First-principles data

[r²SCAN] RbCl (P63/mmc): standard entropy at 298.15 K = 94.12 J/(mol K) [experiment: RbCl (Fm-3m): standard entropy 95.9 J/(mol K) (298.15 K, evaluated compilation)]
[r²SCAN] ScSe (P-6m2, no. 187): standard entropy at 298.15 K = 66.10 J/(mol K)